Simulation summary

Cobalt substituting for platinum in tetragonal TaPt2 in I4/mmm (1 in every 18 substituted) was studied in r2SCAN, where its D(E) averaged from about 0.4 eV below to about 0.4 eV above E_F equals 0.348 states/eV per atom.

Within r²SCAN+rVV10, monoclinic HgInIBr4 in C2/m is found to have a mean Hg Bader volume of 25.4 Å^3, a mean In Bader volume of 19.0 Å^3, a mean I Bader volume of 47.4 Å^3 and a mean Br Bader volume of 40.1 Å^3.

LaMg7Zn5 in Imm2 was studied in r2SCAN, where its absorptive part of the interband relative permittivity at 3 eV equals 10 and its absorptive part of the interband relative permittivity at 5 eV equals 2.8.

Within r²SCAN with HSE06 band edges, lithium substituting for zinc in monoclinic ordered Mg0.125Zn0.875O in Cm (Wyck. 2a, frac. coords. 0.58 0 0.67) (remark: further charges may be stable) is found to have an acceptor ionization energy (0/-1) of 0.57 eV and a (0/-1) charge transition level below the CBM of 2.25 eV.

trigonal MnCo3Al2 in P-3m1 was studied in MS1, where its total magnetic moment per atom equals 0.69 μB/atom.

Within r2SCAN, cubic Rb6SrF8 in Fm-3m is found to have a total magnetic moment per atom of 0.00 μB/atom.

The (111) face of pyrite-type lead dioxide (terminated by 3 O, with Pb4O2 beneath) was studied in r2SCAN, where its direction-averaged surface stress (tensile positive) equals 3.0 N/m.

monoclinic AlI2Cl in Cm was studied in r²SCAN + spin-orbit coupling, where its magnitude of the valence-band spin splitting equals 5 meV, its VB spin-splitting coefficient α equals 0.23 eV Å, its CB spin splitting equals 10 meV and its spin-splitting strength α in the conduction band equals 0.47 eV Å.

trigonal V2Ru in P-3m1 was studied in PBEsol, where its lowest zone-center optical phonon frequency (negative if imaginary) equals 204.9 cm^-1, its ρ_ph(300 K) in the ab plane equals 13.33 μΩ·cm, its ρ_ph(300 K) along c equals 11.22 μΩ·cm, its λ equals 0.304 and its electronic MFP λ_e (T = 300 K) equals 10.38 nm.

A neutral O vacancy (next to 1 Cr, 1 Mn and 1 W) in MnCr2WO8 in Cmmm (24-atom cell, from the pure elements) was studied in PBEsol (remark: not the ground state), where its formation energy equals 4.02 eV.

Within r2SCAN, La2YGa4 in Immm is found to have a single-crystal elastic constant C44 of 28.8 GPa, a single-crystal elastic constant C55 of 32.1 GPa and a single-crystal elastic constant C66 of 39.3 GPa.

As measured, BaTiO3 (P4mm) has a formation enthalpy of -1660 kJ/mol (298 K, Barin's thermochemical tables). Within optB88-vdW, tetragonal BaTiO3 in P4mm is found to have a formation enthalpy of -3.44 eV per atom.